formula; symmetry; case; theory; result; measured
As4 Ge2 K3 Rb1; Cm, no. 8; -; DFT-HSE06; volume 32.0 Å³ per atom; -
Sc3AlC4; Immm; -; DFT-r2SCAN; "mean Bader charge (Sc) 1.62 e; mean Bader charge (Al) 1.67 e; mean Bader charge (C) -1.63 e"; -
In3 Mo1 Ti4; P4/mmm, no. 123; -; DFT-r2SCAN; "electrons per atom (filled shells, In 5p) 2.4; band centre from the Fermi level (filled shells, In 5p) -3.04 eV"; -
PtCo2Pd; P3m1; -; DFT (LDA); volume 12.6 Å³ per atom; -
TiVAl; P63/mmc; -; DFT-r2SCAN; "interband ε2 (0.5 eV) 38; interband ε2 (0.75 eV) 25; interband ε2 (1 eV) 21; interband ε2 (1.25 eV) 26; interband ε2 (1.5 eV) 29; interband ε2 (2 eV) 32"; -
zinc-blende Ge0.5Si0.5; -; Ga(Ge), under the most favorable growth conditions for the defect; r2SCAN with HSE06 band edges; "formation energy with Fermi level at valence band top (charge 0) 0.74 eV; formation energy with Fermi level at valence band top (charge -1) 0.77 eV"; -
Ni4 Rh1 Sc1; F-43m, no. 216; -; r2SCAN + SOC; spin magnetisation 0.40 T; -
rhombohedral V2(SO4)3; -; -; r2SCAN+U; "largest atomic moment 1.57 μB; magnetisation 0.21 T; lead of parallel spins over the best other order 1 meV per magnetic atom"; -
ordered Cd0.5Hg0.5S; Pna21, no. 33; biaxially strained by -1.5% in the (001) plane; DFT-HSE06; mean electron effective mass 0.12 electron masses; -
YBiS3; P21/m; holes; HSE06 + SOC; "highest power factor over relaxation time (300 K) 4.4 ×10¹⁰ W/(m K² s); highest power factor over relaxation time (600 K) 10 ×10¹⁰ W/(m K² s); highest power factor over relaxation time (900 K) 17 ×10¹⁰ W/(m K² s)"; -
ordered In0.5Ga0.5P; P3m1, no. 156; -; HSE06@PBE; calculated smallest direct gap 1.446 eV; In0.5Ga0.5P (alloy, F-43m): band gap 1.9 eV (295 K)
Sb1 Sn3; C222, no. 21; -; r2SCAN+rVV10; "interband ε2 (0.5 eV) 92; interband ε2 (0.75 eV) 52; interband ε2 (1 eV) 53; interband ε2 (1.25 eV) 58; interband ε2 (1.5 eV) 40; interband ε2 (2 eV) 22"; -
ordered Zr0.5Ti0.5O2; C2, no. 5; biaxially strained by -3% in the (001) plane; DFT-r2SCAN; "longest distance from O to its first shell of neighbours 2.211 Å; strain normal to the (001) plane 4.019 %"; -
La2 Li1 Pu1 S5; Cmc21, no. 36; -; DFT-r2SCAN; "electron mass (along c) 0.48 m_e; electron mass (along a) 0.49 m_e; electron mass (along b) 1.4 m_e"; -
La6Ge2Te3S; C2/m; -; r2SCAN+rVV10; formation energy -1.73 eV per atom; -
Cd5OS4; I-4m2; Tb on Cd's site, site 4e at 0 0 0.22, in the growth that favours it most; r2SCAN with HSE06 band edges; "formation energy with Fermi level at valence band top (charge +1) -0.19 eV; formation energy with Fermi level at valence band top (charge 0) 1.53 eV"; -
Ag2 I4 Te1; I4/m, no. 87; -; DFT (LDA); mean electron effective mass 0.56 electron masses; -
Cd2 Mg1 Te4 Zn1; Cm, no. 8; -; DFT-PBEsol; "longitudinal speed of sound in a polycrystal 3.385 km/s; transverse speed of sound in a polycrystal 1.645 km/s; elastic Debye temperature 172.7 K"; -
Cr1 O7 P2; P21, no. 4; -; r2SCAN+U and HSE06; "elastic constant (C44) 84.4 GPa; elastic constant (C55) 34.1 GPa; elastic constant (C66) 64.1 GPa; elastic constant (C15) -21.0 GPa; elastic constant (C25) -29.8 GPa; elastic constant (C35) -15.7 GPa"; -
Li4 O18 P6 Sn1; P1, no. 1; -; DFT-r2SCAN; "mean Bader basin volume (Li) 3.5 Å³; mean Bader basin volume (Sn) 20.5 Å³; mean Bader basin volume (P) 2.9 Å³; mean Bader basin volume (O) 15.9 Å³"; -
Mn6ZnGaSn4; P6/mmm; -; BLYP+SOC; "density of states within about 0.4 eV of the Fermi level 0.962 states/eV per atom; largest spin moment on one atom 2.305 μB; largest orbital moment on one atom, in size 0.020 μB"; -
C18H12ClCu2N4O2; Ama2, no. 40; -; r2SCAN+rVV10; site moments (O) 0.05 μB; -
Ba2 La1 Rb1 Te4; P2/m, no. 10; -; r2SCAN+rVV10; mean electron effective mass 0.48 electron masses; -
C1 Ge3 Hf1 Si3; R3m, no. 160; -; GFN1-xTB (tight binding); calculated smallest direct gap 0.898 eV; -